Calculations on MnInBr3 (Pnma, no. 62) with r2SCAN+U+rVV10 yield a maximum altermagnetic spin splitting of 0.09 eV, a mean altermagnetic band splitting of 0.008 eV and a stabilization energy of the best altermagnetic state over the best non-altermagnetic state of 0.1 meV per magnetic atom.
With r2SCAN+rVV10, we obtain for CuMnF4 (Pmc21) a ρ_calc of 5.10 g/cc, an energy above the lowest-energy combination of other phases of 136 meV/atom and an atomization energy per atom of 4.12 eV/atom.
With r²SCAN, we obtain for LiMnSbSe4 (I-4, no. 82) an enthalpy of formation of -0.61 eV/atom.
With PBE+D3(BJ), we obtain for WS2 (P63/mmc, no. 194) ((0001)-plane biaxial strain: -1.2%) an ε_s of 11.6.
Calculations on ordered In0.5Ga0.5As (P3m1, no. 156) ((0001)-plane biaxial strain: -0.5%) with PET-OMat-S (machine-learned potential) yield a lowest ω_opt(Γ) (< 0 if imaginary) of 43.92 cm^-1.
With r²SCAN, we obtain for Lu5ScGa10O24 (I4122) a volume per atom of 11.2 A^3/atom.
Calculations on cubic CsCdCl3 ((001)-plane biaxial strain: +1.5%) with r2SCAN+D3(BJ) yield a computed energy band gap of 2.41 eV. Experiment gives unstrained CsCdCl3 (P63/mmc) an optical gap of 4.75 eV (optical absorption).
With r²SCAN, we obtain for BaLaBiSeS3 (Pnma, no. 62) a ρ_calc of 5.60 g/cc, an energy above the lowest-energy combination of other phases of -24 meV/atom and an atomization energy per atom of 4.61 eV/atom.
Calculations on NaCl-type BaTe with B3PW91 yield a computed energy band gap of 2.40 eV.
With r2SCAN+rVV10, we obtain for Tl2BaCl4 (I-42d, no. 122) a volume per atom of 29.3 A^3/atom.
Calculations on Nb2Ni3Sb3 (Imm2, no. 44) with r²SCAN yield a magnetic moment per atom of 0.00 μ_B/atom.
With phonons at Γ and the response to a field (r2SCAN+rVV10), we obtain for InSi2SCl (P3m1, no. 156) (temperature: 300, bands: hse06, carriers: electrons, doping: 19) an ε_s (AMSET input) of 7.7 and a polar phonon effective energy ħω_eff of 30 meV.
Calculations on Ni2Ga3 (P-3m1, no. 164) with r²SCAN yield an enthalpy of formation of -0.43 eV/atom.
With MACE-MPA-0 (machine-learned potential), we obtain for TiMo2 (P-3m1, no. 164) a lowest ω_opt(Γ) (< 0 if imaginary) of 190.4 cm^-1.
With r2SCAN+rVV10, we obtain for NaNiAs (P4/nmm, no. 129) an enthalpy of formation of -0.41 eV/atom.
With r²SCAN, we obtain for L12 ScAl3 (Pm-3m) (at 10 GPa) a DOS near E_F (about ±0.2 eV) of 0.264 states/eV per atom, a mean carrier speed at the Fermi energy of 8.615 10⁵ m/s, a directionally averaged bare plasma frequency of 6.143 eV and a direction-averaged resistivity scaling figure of merit (ρ_0λ) of 12.56 10⁻¹⁶ Ω m².
Calculations on NaLiB2O4 (P21/c) with r²SCAN yield a volume per atom of 9.8 A^3/atom.
Calculations on Li2O (Fm-3m) (at 2 GPa) with RPBE yield a volume per atom of 8.6 A^3/atom. In experiments on Li2O (Fm-3m) at ambient pressure, the volume is 8.18 Å³/atom (diffraction).
Calculations on spinel MnFe2O4 (Fd-3m) (start: r²SCAN) with spin-polarised G0W0 from r2SCAN (with PBEsol+U's spin-orbit coupling added) yield a conduction band edge spin splitting (r2SCAN+G0W0 with SOC) of 2.08 eV and an energy of the lowest unoccupied d level above the conduction band minimum (G0W0 on r2SCAN, with SOC) of 0.00 eV.
With PBEsol, we obtain for AgCuGe2 (P-3m1, no. 164) a lowest ω_opt(Γ) (< 0 if imaginary) of 84.23 cm^-1, a basal-plane resistivity due to electron-phonon scattering at 300 K of 14.25 μΩ·cm, a phonon-induced electrical resistivity in the c direction at 300 K of 20.78 μΩ·cm, a dimensionless electron–phonon coupling λ_el-ph of 0.748 and an electronic mean free path ℓ at 300 K of 6.031 nm.
Calculations on NiVAs2 (Pmn21, no. 31) with LDA yield a DOS near E_F (about ±0.2 eV) of 0.924 states/eV per atom and a maximum spin magnetic moment on a single atom of 0.008 μ_B.
Calculations on CsAgCrO5 (P21/m) with r2SCAN+U yield a computed energy band gap of 0.65 eV.
Calculations on CsInSn2Br6 (Pmc21) with r2SCAN+rVV10 yield a ρ_calc of 4.49 g/cc, an energy above the lowest-energy combination of other phases of 47 meV/atom and an atomization energy per atom of 2.98 eV/atom.
Calculations on GaAl2N3 (Cmc21, no. 36) ((001)-plane biaxial strain: -2.4%) with PBEsol yield an ε_s of 8.8.
With MACE-MPA-0+D3(BJ) (machine-learned potential), we obtain for a freestanding sheet of CrI3 (P3112, no. 151) (1L nanosheet) a cleaving energy of 0.27 J m⁻².
Calculations on ordered Ga0.5Al0.5N (P4/nmm, no. 129) with PBEsol yield a ρ_calc of 5.835 g/cc, a mean distance to the closest neighbouring atom of 2.033 Å, a unit-cell parameter a of 2.925 Å, a lattice parameter c of 8.300 Å and an avg. NN distance at the Ga site (6 neighbors) of 2.086 Å.
Calculations on BaAg2S2 (P-3m1) with r²SCAN yield a magnetic moment per atom of 0.00 μ_B/atom.
Calculations on LaCuSi3 (I4mm, no. 107) with LDA yield a volume per atom of 16.9 A^3/atom.
Calculations on Y2Hf4O11 (Cm) with PBE yield a volume per atom of 12.7 A^3/atom.
With r²SCAN, we obtain for NbV2O6 (C2/m, no. 12) a ρ_calc of 5.09 g/cc, an atomization energy per atom of 6.40 eV/atom and a DOS at E_F of 0.26 per eV per atom.
With r2SCAN+rVV10, we obtain for CrS (I4/mmm, no. 139) a maximum magnetic moment on an individual atom of 2.88 μ_B, a volume magnetization μ_0M of 0.00 T, an absolute spin polarisation at the Fermi level of 0.0 % and a ferromagnetic stabilization energy relative to the lowest competing magnetic order of -549.4 meV per magnetic atom. As measured, CrS (monoclinic, C2/c) has an ordered moment of 3.4 μB (for Cr, neutron diffraction).
Calculations on CsAgZnTe2 (P21/c, no. 14) with r2SCAN+rVV10 yield a volume per atom of 30.8 A^3/atom.